DFT results

According to r2SCAN meta-GGA, GaIrRhZn (F4̄3m, no. 216) has a cell volume per atom of 13.5 Å³ per atom.
According to r2SCAN meta-GGA, ordered Ba₀.₂₅Sr₀.₇₅Te (Pm3̄m, no. 221) has a cell volume per atom of 39.5 Å³ per atom.
According to r2SCAN meta-GGA, InNa₂S₄Tl (P2/m, no. 10) has a cell volume per atom of 21.6 Å³ per atom.
According to r2SCAN meta-GGA, a random substitutional alloy of SrW₀.₇₅Mo₀.₂₅O₄ (I4₁/a, no. 88) has a cell volume per atom of 14.7 Å³ per atom.
According to DFT (PBEsol), MgN₄WZn₂ (I4̄2m, no. 121) has a cell volume per atom of 12.3 Å³ per atom.
According to r²SCAN+rVV10, mercuric sulfide (Pmmn, no. 59) has a cell volume per atom of 25.1 Å³ per atom. Experiment gives HgS (F-43m) a volume of 25.05 Å³/atom (diffraction).
At the r²SCAN+rVV10 level, CdClSeTl (P3m1, no. 156) shows a cell volume per atom of 30.3 Å³ per atom.
At the vdW-DF3-opt1 level, GaISe (C2/m, no. 12) shows a cell volume per atom of 30.4 Å³ per atom.
At the r2SCAN meta-GGA level, Hf₅Sc₃ (Pmm2, no. 25) shows a cell volume per atom of 23.1 Å³ per atom.
At the r2SCAN meta-GGA level, IrNb₆Ru (Pm3̄, no. 200) shows a cell volume per atom of 17.0 Å³ per atom.
According to HSE06 hybrid DFT, MgPd2Cu (P4/mmm) has a cell volume per atom of 14.5 Å³ per atom.
At the r²SCAN+D3(BJ) level, C₄H₆AuF₆N₂P (Pa3̄, no. 205) (+2% uniaxial strain along [110]) shows a cell volume per atom of 11.4 Å³ per atom. As measured, unstrained C4H6AuF6N2P (Pa-3) has a volume of 11.80 Å³/atom (90 K, diffraction).
At the PET-OMat-S (machine-learned potential) level, Ga₂Ni₂Sr (Fddd, no. 70) shows a cell volume per atom of 19.0 Å³ per atom.
At the r²SCAN+U level, Ag₃O₈V₂ (P1̄, no. 2) shows a cell volume per atom of 13.4 Å³ per atom.
According to DFT (PBEsol), FeLa₂NiO₆ (R3̄, no. 148) has a cell volume per atom of 11.2 Å³ per atom.
According to r2SCAN meta-GGA, Co₅PdSc₆ (Cmmm, no. 65) has a cell volume per atom of 16.0 Å³ per atom.